DFT results

With r²SCAN, we obtain for the Gd-Ni-Al compound GdNi2Al3 (P6/mmm, #191) a largest atomic moment of 7.12 μB, a magnetisation of 0.00 T, a size of the spin polarisation at Fermi level of 0.0 % and a lead of parallel spins over the best other order of -7 meV per magnetic atom. With r²SCAN+rVV10, we obtain for MnVO3 (Cc) a largest atomic moment of 3.74 μB, a magnetisation of 1.39 T, a size of the spin polarisation at Fermi level of 100 % and a lead of parallel spins over the best other order of 11 meV per magnetic atom. With r²SCAN+U+rVV10, we obtain for FePb8Si6O21 (C2/c, #15) (remark: the magnetic order is undecided) a largest atomic moment of 3.51 μB and a magnetisation of 0.08 T. When BaFeO3 (cubic perovskite, Pm-3m) is measured, the saturation moment per atom is 0.7 μB (powder, in a saturating field, magnetisation). Calculations on BaFeO3 (barium iron oxide) (C2/m, #12) with r²SCAN (remark: the magnetic order is undecided) yield a largest atomic moment of 3.69 μB and a magnetisation of 0.00 T. Calculations on AgOsO3 (silver osmium oxide) (R-3c, #167) with r²SCAN yield a largest atomic moment of 1.02 μB, a magnetisation of 0.00 T and a lead of parallel spins over the best other order of -180 meV per magnetic atom. Calculations on Na2MoTcO6 (sodium molybdenum technetium oxide) (P21/c, #14) with r²SCAN+rVV10 yield a largest atomic moment of 1.22 μB, a magnetisation of 0.00 T, a size of the spin polarisation at Fermi level of 0.0 % and a lead of parallel spins over the best other order of -193 meV per magnetic atom. Calculations on rhombohedral NiLaO3 with r²SCAN+U yield a largest atomic moment of 1.23 μB, a magnetisation of 0.20 T and a size of the spin polarisation at Fermi level of 100 %. With GGA-PBE, we obtain for ErScSb (erbium scandium antimonide) (P4/nmm, #129) (remark: 4f moments left out) a largest atomic moment of 0.23 μB, a magnetisation of 0.04 T, a size of the spin polarisation at Fermi level of 22 % and a lead of parallel spins over the best other order of 1 meV per magnetic atom. Calculations on KCo3O6 (P-31m) with r²SCAN+U yield a largest atomic moment of 1.04 μB, a magnetisation of 0.00 T and a lead of parallel spins over the best other order of -17 meV per magnetic atom. Calculations on the Re-Mn-Os compound ReMn2Os5 (Amm2, #38) with r²SCAN yield a largest atomic moment of 2.67 μB, a magnetisation of 0.31 T, a size of the spin polarisation at Fermi level of 34 % and a lead of parallel spins over the best other order of 17 meV per magnetic atom. Experimentally, GdAlO3 (Pnma) has an ordered moment of 6.1 μB (for Gd, below 0.83 of the Néel temperature, neutron diffraction). Calculations on GdAlO3 perovskite (Pnma) with r²SCAN yield a largest atomic moment of 6.86 μB, a magnetisation of 0.00 T and a lead of parallel spins over the best other order of -2 meV per magnetic atom. With r²SCAN, we obtain for Mn3Ca2Sb2O12 (P312, #149) a largest atomic moment of 4.01 μB, a magnetisation of 0.00 T and a lead of parallel spins over the best other order of -50.9 meV per magnetic atom. With r²SCAN+U, we obtain for K3Fe2F7 (I4/mmm) a largest atomic moment of 3.42 μB, a magnetisation of 0.00 T and a lead of parallel spins over the best other order of -35 meV per magnetic atom. Experiment gives RbFeO2 (Pbca) an ordered moment of 3.925 μB (for Fe, neutron powder diffraction). Calculations on RbFeO2 (rubidium iron oxide) (P63/mmc, #194) with r²SCAN yield a largest atomic moment of 3.45 μB, a magnetisation of 0.00 T and a lead of parallel spins over the best other order of -541 meV per magnetic atom. Calculations on SrCrAs (strontium chromium arsenide) (P4/nmm, #129) with r²SCAN yield a largest atomic moment of 3.73 μB, a magnetisation of 0.00 T, a size of the spin polarisation at Fermi level of 0.0 % and a lead of parallel spins over the best other order of -428 meV per magnetic atom. With r²SCAN, we obtain for Li7Mn2Fe7O16 (lithium manganese iron oxide) (P1, #1) a largest atomic moment of 3.84 μB, a magnetisation of 0.16 T and a lead of parallel spins over the best other order of -360 meV per magnetic atom. With r²SCAN+rVV10, we obtain for the Gd-Ir-Zn-Ga compound GdIrZn3Ga (Cmcm, #63) (remark: the magnetic order is undecided) a largest atomic moment of 7.10 μB, a magnetisation of 0.00 T, a size of the spin polarisation at Fermi level of 0.0 % and a lead of parallel spins over the best other order of -1 meV per magnetic atom. Calculations on LiSc3O (lithium scandium oxide) (Pm-3m, #221) with r²SCAN yield a largest atomic moment of 0.14 μB, a magnetisation of 0.14 T, a size of the spin polarisation at Fermi level of 46 % and a lead of parallel spins over the best other order of 5 meV per magnetic atom. Calculations on AgIrF7 (Imma) with r²SCAN yield a largest atomic moment of 0.93 μB, a magnetisation of 0.14 T, a size of the spin polarisation at Fermi level of 83 % and a lead of parallel spins over the best other order of 6 meV per magnetic atom. Calculations on the Gd-Pd-Ga compound GdPdGa2 (Cmcm, #63) with GGA-PBE yield a largest atomic moment of 6.98 μB, a magnetisation of 1.10 T, a size of the spin polarisation at Fermi level of 25 % and a lead of parallel spins over the best other order of 3 meV per magnetic atom. Calculations on Rh10Pt2As3 (rhodium platinum arsenide) (Cmmm, #65) with r²SCAN (remark: the magnetic order is undecided) yield a largest atomic moment of 0.24 μB, a magnetisation of 0.05 T, a size of the spin polarisation at Fermi level of 17 % and a lead of parallel spins over the best other order of 0.0 meV per magnetic atom. With r²SCAN, we obtain for KNiAs (potassium nickel arsenide) (Pnma, #62) a largest atomic moment of 0.26 μB, a magnetisation of 0.07 T, a size of the spin polarisation at Fermi level of 26 % and a lead of parallel spins over the best other order of 0.0 meV per magnetic atom. With r²SCAN, we obtain for CsMnO2 (cesium manganese oxide) (I-42d, #122) a largest atomic moment of 3.23 μB, a magnetisation of 0.62 T, a size of the spin polarisation at Fermi level of 100 % and a lead of parallel spins over the best other order of 43.8 meV per magnetic atom. Calculations on Ag2FeO3 (silver iron oxide) (Cmc21, #36) with r²SCAN yield a largest atomic moment of 2.92 μB, a magnetisation of 0.00 T and a lead of parallel spins over the best other order of -173 meV per magnetic atom. With r²SCAN+rVV10, we obtain for MnNiGaSb (manganese nickel gallium antimonide) (P3m1, #156) a largest atomic moment of 3.70 μB, a magnetisation of 0.00 T, a size of the spin polarisation at Fermi level of 0.0 % and a lead of parallel spins over the best other order of -82.9 meV per magnetic atom. With r²SCAN+U, we obtain for Na2NiSn2O6 (sodium nickel tin oxide) (C2/m, #12) (remark: the magnetic order is undecided) a largest atomic moment of 1.69 μB, a magnetisation of 0.17 T and a lead of parallel spins over the best other order of 0.0 meV per magnetic atom. With r²SCAN, we obtain for MnSn4Te5 (manganese tin telluride) (Pmn21, #31) a largest atomic moment of 4.27 μB, a magnetisation of 0.00 T and a lead of parallel spins over the best other order of -298 meV per magnetic atom. With r²SCAN, we obtain for the Mn-Al compound Mn2Al (I4/mmm, #139) a largest atomic moment of 3.12 μB, a magnetisation of 0.00 T, a size of the spin polarisation at Fermi level of 0.0 % and a lead of parallel spins over the best other order of -41 meV per magnetic atom. Calculations on FeV2O6 (iron vanadium oxide) (P42/mnm, #136) with r²SCAN (remark: the magnetic order is undecided) yield a largest atomic moment of 3.71 μB, a magnetisation of 0.00 T and a lead of parallel spins over the best other order of -26 meV per magnetic atom. With GGA-PBE, we obtain for RbCuMn3S4 (Ima2) a largest atomic moment of 3.63 μB, a magnetisation of 0.00 T and a lead of parallel spins over the best other order of -595 meV per magnetic atom. Experimentally, Ba2FeMoO6 (Fm-3m) has an ordered moment of 4.1 μB (for Fe, 10 K, neutron powder diffraction). Experimentally, Ba2FeMoO6 (double perovskite, Fm-3m) has a saturation moment per atom of 0.3 μB (polycrystal, high-field value, low temperature, SQUID magnetometry). Calculations on Ba2FeMoO6 (barium iron molybdenum oxide) (P-6m2, #187) with r²SCAN yield a largest atomic moment of 3.64 μB, a magnetisation of 0.33 T, a size of the spin polarisation at Fermi level of 100 % and a lead of parallel spins over the best other order of 30 meV per magnetic atom. Calculations on NiTcF6 (nickel technetium fluoride) (R-3, #148) with r²SCAN+U yield a largest atomic moment of 1.74 μB, a magnetisation of 0.12 T and a lead of parallel spins over the best other order of -25.5 meV per magnetic atom.